C15 CaAl₂
functional: rVV10
average volume per atom: 21.1 Å³ per atom
experiment: volume = 21.49 Å³/atom (diffraction)